DFT results

According to PBEsol on HSE06 bands + spin-orbit coupling, rock salt barium sulfide (Fm-3m) (ε$_{biax}$ = -2.4% in the (110) plane) has an electron mobility (directional average, 300 K) of 44.23 cm2/V·s, an average electron mobility in the strained plane at 300 K of 43.71 cm2/V·s and an electron mobility μ$_{⊥}$ (perpendicular to the strained plane, T = 300 K) of 45.27 cm2/V·s. At the r²SCAN level, Al$_{2}$GaN$_{3}$ (Immm) shows a volume of 8.6 Å³/atom. According to r2SCAN+rVV10, Li$_{5}$Pd$_{2}$ (P4/mbm) has a net magnetization of 0.00 μB per atom. In experiments on GaAsO4 (P3121), the volume is 13.63 Å³/atom (293 K, diffraction). At the r2SCAN+rVV10 level, gallium arsenate (C222$_{1}$) shows a volume of 14.0 Å³/atom. At the r2SCAN+rVV10 level, Hg$_{3}$TaF$_{6}$ (P-31m) shows a calculated density of 9.08 g/cm^3, an E$_{hull}$ (compound itself excluded from the hull) of -12 meV/atom, a cohesive energy (E$_{coh}$) of 4.02 eV/atom and a Fermi-level density of states of 0.08 per eV per atom. According to r2SCAN+D3(BJ), a nanosheet of ordered InTe$_{0.5}$Se$_{0.5}$ (Cm) (2 monolayers) has a cleavage energy of 0.24 J m-2. According to r²SCAN, Sc$_{2}$W$_{3}$N$_{6}$ (P6$_{3}$/mcm) has a volume of 10.8 Å³/atom. As measured, HgAl2Se4 (I-4) has a bulk modulus of 66 GPa (defect chalcopyrite). According to GGA-PBEsol, defect chalcopyrite HgAl$_{2}$Se$_{4}$ has a bulk modulus B of 37 GPa. According to r2SCAN+U, BiFe(BO$_{3}$)$_{2}$ (R-3) has a calculated density of 5.85 g/cm^3 and an E$_{hull}$ (compound itself excluded from the hull) of 11 meV/atom. At the HSE level, Sr2PbO2(SO4) (Cmc21) shows a calculated energy gap of 4.10 eV. According to HSE, S (P3221) (+3% uniaxial strain along [1-100], other dimensions held) has a calculated direct band gap of 3.235 eV. According to r²SCAN, the (100) TiVO$_{4}$ surface (P-42$_{1}$m) (9.1 Å thin film) has a largest on-site spin moment of 1.465 μB. According to DFT-LDA, ZrPtGe (F-43m) has a frequency of the lowest Γ-point optical mode (negative values denote imaginary frequencies) of 180.7 cm-1, an average high-frequency dielectric constant of 17.15, a directionally averaged long-wavelength refractive index of 4.141 and a birefringence (n$_{e}$ − n$_{o}$) of 0.000. In the lab, BN (F-43m) shows a thermal conductivity of 760 W/(m K) (cubic, 300 K). At the PET-MAD-S 1.6 (machine-learned potential) level, cubic boron nitride shows an average lattice thermal conductivity at 300 K of 859.3 W m-1 K-1 and a directionally averaged lattice thermal conductivity at 300 K without isotope scattering of 1674 W m-1 K-1. At the HSE level, CuNiTe$_{2}$O$_{8}$ (P2$_{1}$/c) shows a calculated energy gap of 2.67 eV. At the GGA-PBEsol level, In$_{2}$AlN$_{3}$ (I-4m2) shows a harmonic average of the effective mass of holes over crystal directions of 0.180 mₑ. At the r²SCAN level, Rb3Na2Lu5O10 (C2/m) shows a calculated density of 7.32 g/cm^3, an E$_{hull}$ (compound itself excluded from the hull) of 31 meV/atom and a cohesive energy (E$_{coh}$) of 5.69 eV/atom. According to r2SCAN+rVV10, AgPbAsSe$_{3}$ (Cm) has a calculated energy gap of 0.46 eV. At the r2SCAN+rVV10 level, MgGa$_{2}$As$_{2}$S$_{4}$ (P-3m1) shows a calculated E$_{g}$^dir of 1.45 eV. According to r²SCAN, BeTiN$_{2}$ (P3m1) has a volume of 8.8 Å³/atom. At the r²SCAN level, WMn$_{2}$B$_{4}$ (Immm) shows a net magnetization of 0.60 μB per atom. According to Boltzmann equation in r2SCAN, Dy2O2Se (P-3m1) (temperature: 300) has a directionally averaged lattice thermal conductivity κ$_{L}$ at 300 K from the r2SCAN phonon BTE of 15.26 W m-1 K-1, a lattice thermal conductivity along the least conductive direction at 300 K (r2SCAN) of 10.64 W m-1 K-1, a κ$_{ph}$ anisotropy (most conductive over least conductive direction) at T = 300 K in r2SCAN of 1.7, an average frequency-normalised phonon broadening at 300 K at the r2SCAN level of 1.0 % and a fractional contribution of intermode tunnelling to κ$_{ph}$ at T = 300 K from the phonon Boltzmann equation in r2SCAN of 1 %. Measurements on AgGaSe2 (I-42d) find a density of 5.7 g/cm³ (chalcopyrite, 298 K). According to r2SCAN+D4, chalcopyrite silver gallium selenide (I-42d) has a calculated density of 5.68 g/cm^3 and an E$_{hull}$ (compound itself excluded from the hull) of -33 meV/atom. According to PBE+D3(BJ), a nanosheet of BiTaSe$_{4}$ (P2/m) (2 monolayers) has a cleavage energy of 0.43 J m-2.